DFT results

r2SCAN+rVV10 run on TlBO₂ [Pnma] finished: volume per atom = 14.8 Å3/atom; vs experiment: TlBO2 (P41): volume 15.91 Å³/atom (diffraction)